{"compound": "La2YRhPd2Sn3", "space_group": "Amm2", "method": "r2SCAN", "Fermi-level DOS projected onto Sn 5p orbitals (per eV per Sn atom)": 0.31}
{"compound": "ordered Y3Al0.5Ga0.5Se2", "space_group": "C2/m", "method": "r2SCAN", "minimum optical phonon frequency ω_min at the Γ point (imaginary modes negative) [1/cm]": 87.03}
{"compound": "Cs2TiF5", "space_group": "Pmmm", "method": "r2SCAN+U", "V_zz at the Ti nucleus [×10²¹ V/m²]": -7.41, "Ti-site field-gradient asymmetry parameter": 0.80, "modulus of the titanium nuclear quadrupole coupling e²Qq/h [MHz]": 44.2, "highest ν_NQR(Ti) [MHz]": 8.83}
{"compound": "ZrNiCu", "space_group": "Cmcm", "method": "r2SCAN", "ρλ product along the least favorable axis [×10⁻¹⁶ Ω m²]": 16.7}
{"compound": "Y8GeSe3S4", "space_group": "R-3m", "method": "r2SCAN", "optical absorption per unit volume of a small spherical particle in water between 400 and 700 nm [μm²/μm³]": 33, "optical absorption per unit volume of a small spherical particle in water between 700 and 1350 nm [μm²/μm³]": 13}
{"compound": "CsU2O6", "space_group": "Imma", "method": "r2SCAN+U shifted to the HSE06 gap", "direct optical absorption onset E_onset at 1 μm⁻¹ [eV]": 2.88, "calculated onset energy in excess of the band gap E_g [eV]": 0.01, "direct optical absorption onset E_onset at 10 μm⁻¹ [eV]": 4.52, "direct absorption coefficient at 589 nm [per μm]": 0.00, "theoretical maximum power conversion efficiency of a 0.5 μm thick solar cell from direct absorption [%]": 1.6}
{"compound": "TaWMoMn", "space_group": "F-43m", "method": "r2SCAN", "Ta–Mo nearest-neighbor distance [Å]": 2.69, "W–Mn nearest-neighbor distance [Å]": 2.69}
{"compound": "ordered Hg0.25Zn0.75Te", "space_group": "Amm2", "method": "TASK", "calculated direct gap E_g,dir [eV]": 1.511}
{"compound": "BaY2Te4", "space_group": "Pnma", "system": "zirconium on the yttrium site, multiplicity 4, Wyckoff letter c, fractional position 0.08, 0.25, 0.9", "method": "DD-RSH-CAM", "remark": "further charges may be stable", "charge-state transition level (+1/0) referenced to the VBM [eV]": 1.23, "charge-state transition level (+1/0) under the CBM [eV]": 0.36}
{"compound": "La2RhSn2", "space_group": "C2/m", "method": "r2SCAN", "V/N [Å3/atom]": 28}
{"compound": "LaNiRhSnP", "space_group": "P4/nmm", "method": "r2SCAN", "bulk modulus [GPa]": 132}
{"compound": "Y2Ir2O7", "space_group": "Fd-3m", "method": "r2SCAN", "calculated band-gap energy [eV]": 0.0, "lab value": "band gap = 0.4 eV (optical conductivity at low temperature)"}
{"compound": "Cs3RbTe2", "space_group": "P-4m2", "method": "r2SCAN+rVV10", "m_e* in the ab plane [mₑ]": 0.33, "electron effective mass along c [mₑ]": 0.34}
{"compound": "chalcopyrite AgGaSe2", "space_group": "I-42d", "method": "r2SCAN+rVV10", "ratio of bulk to shear moduli (K/G)": 4.05, "compressional wave velocity [km/s]": 3.75, "sound velocity v_T (shear mode) [km/s]": 1.62, "average elastic wave velocity v_m [km/s]": 1.82, "θ_Debye [K]": 187, "κ_L,min [W/m-K]": 0.46, "lab value": "Debye temperature = 156 K (chalcopyrite)"}
{"compound": "LiDyP4O12", "space_group": "C2/c", "method": "r2SCAN", "c_V(298 K) [J/g·K]": 0.577}
{"compound": "MgBeSn2P4", "space_group": "I-4", "system": "iron on the tin site, crystallographic site 2b, atomic coordinates (0, 0, 0.5)", "method": "HSE06", "charge-state transition level (+1/0) referenced to the VBM [eV]": 0.07, "charge-state transition level (+1/0) under the CBM [eV]": 1.81, "charge-state transition level (0/-1) referenced to the VBM [eV]": 0.46, "charge-state transition level (0/-1) under the CBM [eV]": 1.42, "charge-state transition level (-1/-2) referenced to the VBM [eV]": 1.45, "charge-state transition level (-1/-2) under the CBM [eV]": 0.43}